DFT results

Ge3 Pt2 Se5 (R-3m) (at a pressure of 6 GPa) was studied in HSE, where its V/N equals 18.5 Å3/atom. Positive charge carriers (holes) in Cd2 Mg1 Se4 Zn1 (I-4) was studied in HSE06 + SOC, where its Seebeck coefficient at 300 K and a carrier concentration of 1e+18 cm⁻³ equals 524 uV/K, its Seebeck coefficient at 300 K and a carrier concentration of 1e+19 cm⁻³ equals 328 uV/K, its Seebeck coefficient at 300 K and a carrier concentration of 1e+20 cm⁻³ equals 150 uV/K and its Seebeck coefficient at 300 K and a carrier concentration of 1e+21 cm⁻³ equals 49 uV/K. A Cl atom occupying an O lattice site (Cl<sub>O</sub>) in brannerite-type zinc metavanadate (C2/m) (Wyckoff site 4i, x = 0.35, y = 0, z = 0.89) was studied in HSE, where its spectral width of the emission at T = 300 K (h⁺ capture, initial q = 0) equals 0.66 eV. Within HSE, a (100)-oriented film of Fe1 Hf4 (approximately 12 Å thick, with Sc on the outermost Hf sites) is found to have an E<sub>vac</sub> − E<sub>F</sub> of 3.43 eV. Within r²SCAN, Mg3 O6 Se1 (R-3) (at a temperature of 600 K) is found to have a lattice component of thermal conductivity (κ<sub>l</sub>) of 5.8 W m-1 K-1, a k<sub>L</sub> (no isotope scattering) of 5.9 W m-1 K-1, a κ<sub>ph</sub> with boundary scattering for 100 nm grains of 4.7 W m-1 K-1, a lattice thermal diffusivity α<sub>L</sub> of 1.6 mm²/s, an isochoric volumetric heat capacity of 3.69 MJ/(m³ K) and a specific-heat-weighted anharmonic phonon linewidth in percent of frequency of 3.2. Ga4BiSb3S8 (R-3m) was studied in PET-OMat-S (machine-learned potential), where its Voigt–Reuss–Hill shear modulus equals 20.65 GPa, its Young's modulus (Voigt–Reuss–Hill average) equals 54.74 GPa, its elastic stiffness c11 equals 85.40 GPa, its elastic stiffness c12 equals 35.01 GPa, its elastic stiffness c13 equals 43.20 GPa and its elastic stiffness c33 equals 61.05 GPa. Ba1 Pb2 Se4 Sr1 (P2/m) was studied in GLLB-SC, where its computed band gap equals 2.77 eV. Within r²SCAN, As4 In4 Te1 Zn1 (I-4) is found to have an electronic part of the relative permittivity at the r²SCAN level of 12.27. Within r2SCAN+rVV10, ordered SnSe<sub>0.75</sub>S<sub>0.25</sub> (Pm) is found to have an elastic stiffness constant C<sub>11</sub> of 35.2 GPa, an elastic stiffness constant C<sub>12</sub> of 32.0 GPa, an elastic stiffness constant C<sub>13</sub> of 17.5 GPa, an elastic stiffness constant C<sub>22</sub> of 78.5 GPa, an elastic stiffness constant C<sub>23</sub> of 13.6 GPa and an elastic stiffness constant C<sub>33</sub> of 55.6 GPa. Within r²SCAN, L21 Co<sub>2</sub>FeGe is found to have a net magnetic moment μ of 1.50 μ_B/atom. In experiments on Co2FeGe (Fm-3m), the saturation moment per atom is 1.42 μB (polycrystal, saturation magnetisation at 5 K). Sn2 Sr1 Te3 (P-3m1) was studied in r²SCAN, where its hole effective mass m<sub>h</sub>* harmonically averaged over directions equals 0.174 m_e, its Voigt–Reuss–Hill shear modulus equals 25.22 GPa, its Young's modulus (Voigt–Reuss–Hill average) equals 62.62 GPa, its elastic stiffness c11 equals 71.15 GPa and its elastic stiffness c12 equals 17.96 GPa. The (001) surface of Ba1 Mg2 O7 Si2 (C2/c) (MgO termination above O, from the bulk band edges) was studied in r²SCAN, where its surface IP equals 6.33 eV.